## HfTiSi (P$\bar{6}$2m, no. 189)
r2SCAN results
⟨q$_{Bader}$⟩(Hf): 1.17 e
⟨q$_{Bader}$⟩(Ti): 1.02 e
⟨q$_{Bader}$⟩(Si): -2.19 e

## NaBa$_3$BiO$_6$ (R$\bar{3}$c, no. 167), conduction-band electrons
r2SCAN+SOC results
thermopower S with 1e+18 carriers/cm³ at 600 K: -518 μV/K
thermopower S with 1e+19 carriers/cm³ at 600 K: -322 μV/K
thermopower S with 1e+20 carriers/cm³ at 600 K: -145 μV/K
thermopower S with 1e+21 carriers/cm³ at 600 K: -36 μV/K

## ZrVO4 (Cmmm)
r2SCAN+U results
maximum spin moment within an atomic sphere: 0.83 Bohr magnetons

## CuAlS$_2$ (P$\bar{4}$m2, no. 115), Mg-on-Al substitution (Mg$_\text{Al}$), in the growth that favours it most
r2SCAN with HSE06 band edges results
remark: further charges may be stable
charge-state -1 formation energy (E$_F$ at the VB maximum): 1.12 eV

## CuZnF5 (C2/c)
r2SCAN results
mean Bader atomic volume of copper: 7.0 Å^3
mean Bader atomic volume of zinc: 8.6 Å^3
mean Bader atomic volume of fluorine: 13.3 Å^3

## CaSn$_5$Se$_6$ (C2/m, no. 12)
r2SCAN+rVV10 results
elastic constant C$_{44}$: 47.9 GPa
elastic constant C$_{55}$: 48.4 GPa
elastic constant C$_{66}$: 33.1 GPa
elastic constant C$_{15}$: -21.4 GPa
elastic constant C$_{25}$: 21.3 GPa
elastic constant C$_{35}$: -0.2 GPa

## BaLa$_2$O$_4$ (Fd$\bar{3}$m, no. 227), interstitial La (La$_\text{i}$), in the growth that favours it most
r2SCAN with HSE06 band edges results
remark: further charges may be stable
charge-state +3 formation energy (E$_F$ at the VB maximum): -7.88 eV
charge-state +2 formation energy (E$_F$ at the VB maximum): -3.84 eV

## KTbS2 (R-3m), at 600 K
r2SCAN+rVV10 results
wavenumber below which vibrational modes carry 50% of the heat current: 64 1/cm
wavenumber below which vibrational modes carry 90% of the heat current: 125 1/cm

## perovskite YMnO$_3$
r2SCAN+U results
specific heat capacity at constant volume c$_V$ (T = 298 K): 0.510 J/g·K

## ordered Hf$_{0.5}$Zr$_{0.5}$O$_2$ (Pc, no. 7), Al-Al pair (Al$_\text{Zr}$–Al$_\text{Zr}$), an ordered alloy
r2SCAN results
binding energy for Al$_\text{Zr}$′ + Al$_\text{Zr}$′ -> (Al$_\text{Zr}$-Al$_\text{Zr}$)′′ (positive = bound): 0.17 eV

## wurtzite ZnO (P63mc), Ag on Zn's site next to a vacancy of O
HSE06 results
binding energy for Ag$_\text{Zn}^{×}$ + V$_\text{O}^{••}$ -> (Ag$_\text{Zn}$-V$_\text{O}$)$^{••}$ (positive = bound): 0.86 eV
binding energy for Ag$_\text{Zn}$′ + V$_\text{O}^{••}$ -> (Ag$_\text{Zn}$-V$_\text{O}$)$^{•}$ (positive = bound): 1.75 eV
binding energy for Ag$_\text{Zn}$′ + V$_\text{O}^{×}$ -> (Ag$_\text{Zn}$-V$_\text{O}$)′ (positive = bound): 1.73 eV

## Mo$_4$CoGaSe$_5$S$_3$ (Cm, no. 8)
TASK results
maximum local spin moment: 1.571 Bohr magnetons

## CaP (P-62m), interstitial H, in the growth that favours it most
r2SCAN with HSE06 band edges results
remark: further charges may be stable
charge-state +1 formation energy (E$_F$ at the VB maximum): 1.03 eV
charge-state -1 formation energy (E$_F$ at the VB maximum): 1.23 eV

## chalcopyrite CuGaSe$_2$ (I$\bar{4}$2d, no. 122), (110) face, outermost layer CuGaSe$_2$, subsurface CuGaSe$_2$
r2SCAN results
displacement of surface copper atoms away from the middle of the slab: -0.55 angstrom
displacement of surface gallium atoms away from the middle of the slab: -0.58 angstrom

## Y3Sn5Bi2 (Cmmm)
r2SCAN+rVV10 results
⟨q$_{Bader}$⟩(Y): 1.54 e
⟨q$_{Bader}$⟩(Sn): -0.69 e
⟨q$_{Bader}$⟩(Bi): -0.58 e

## NiAl$_2$O$_4$ (P4$_1$22, no. 91)
r2SCAN+U results
average phonon frequency of the Ni atoms: 252 1/cm
average phonon frequency of the Al atoms: 441 1/cm
average phonon frequency of the O atoms: 514 1/cm

## Pd$_7$ZnBi$_2$As$_2$ (C2/m, no. 12)
r2SCAN results
nearest-neighbour Pd–As distance: 2.46 angstrom
Pd–Pd nearest-neighbor distance: 2.74 angstrom
nearest-neighbour Pd–Zn distance: 2.74 angstrom
nearest-neighbour Pd–Bi distance: 2.82 angstrom

## MgMoNi$_{14}$ (P4/mmm, no. 123)
r2SCAN results
V$_{zz}$(Mg): 0.05 ×10²¹ V/m²
η of the EFG at Mg: 0.00
absolute value of eQV_zz/h at the magnesium nucleus: 0.251 MHz
highest Mg NQR frequency: 0.075 MHz
V$_{zz}$(Mo): -0.43 ×10²¹ V/m²
η of the EFG at Mo: 0.00

## CsH(111) with a Ti$_6$Ge$_5$(011) overlayer
r2SCAN+rVV10 results
remark: this method failed a lab check: work of separation
ideal work of separation (W$_{sep}$): 0.60 J m-2

## RaPaO$_2$N (P4/mmm, no. 123)
HSE06 results
calculated E$_{gap}$: 3.33 eV

## Pd$_6$Cu$_5$Au (Cmmm, no. 65)
r2SCAN results
nearest-neighbour Pd–Cu distance: 2.54 angstrom
nearest-neighbour Pd–Au distance: 2.68 angstrom

## Mg4Ga2Al5 (P2/m)
r2SCAN results
4s-projected local density of states at the Fermi level per eV per gallium atom: 0.091
4p-projected local density of states at the Fermi level per eV per gallium atom: 0.41
3p-projected local density of states at the Fermi level per eV per aluminum atom: 0.43

## La$_2$NiSnS$_6$ (P2$_1$/c, no. 14)
r2SCAN+rVV10 results
calculated E$_{gap}$: 0.70 eV

## alpha-Zn$_2$V$_2$O$_7$ (C2/c, no. 15), conduction-band electrons
HSE06+SOC results
maximum power factor divided by relaxation time at 300 K: 13 ×10¹⁰ W/(m K² s)
maximum power factor divided by relaxation time at 600 K: 19 ×10¹⁰ W/(m K² s)
maximum power factor divided by relaxation time at 900 K: 20 ×10¹⁰ W/(m K² s)

## ScMgCo (I4mm, no. 107)
r2SCAN results
3d-projected local density of states at the Fermi level per eV per scandium atom: 0.52
3d-projected local density of states at the Fermi level per eV per cobalt atom: 0.29

## LaVO4 (Pban)
r2SCAN results
remark: doubtful: differences from other cells or methods may come from unequal k-meshes, smearings or other settings
directionally averaged linear coefficient of thermal expansion (CTE) at 300 K: 7.135 ×10⁻⁶ K⁻¹
mode-averaged Grüneisen parameter at T = 300 K: 1.189
observed: LaVO4 (P21/c): linear thermal expansion coefficient 9.74 10⁻⁶/K (303 to 1173 K, high-temperature powder XRD)

## α-quartz GeO2 (P3121), Sb on Ge's site
r2SCAN with HSE06 band edges results
zero-phonon line for hole capture in charge state 0: 3.81 eV
E$_{rel}$ (h⁺ capture at q = 0): 1.05 eV
⟨ħω⟩ (h⁺ capture, initial q = 0): 82 meV
HR factor S, lower limit (h⁺ capture, charge state 0): 12.9
luminescence band maximum for radiative capture of a hole by the defect with charge 0: 2.75 eV

## wurtzite AlSb, Mn-on-Al substitution (Mn$_\text{Al}$), in the growth that favours it most
r2SCAN+rVV10 with HSE06 band edges results
remark: further charges may be stable
charge-state -2 formation energy (E$_F$ at the VB maximum): 3.42 eV

## Mg3TeSe2 (Imm2)
r2SCAN+rVV10 results
formation energy per atom: -1.30 eV per atom

## Cu$_2$TiTe$_3$ (C2/m, no. 12), neutral Ti vacancy (V$_\text{Ti}$), Ti-rich
r2SCAN results
E$_f$: 3.52 eV

## Ag$_3$Cu$_2$F$_7$ (I4/mmm, no. 139)
HSE06 results
calculated min. direct gap: 3.60 eV

## W2Sb2O11 (R32)
r2SCAN+D4 results
magnetization M: 0.00 μB/atom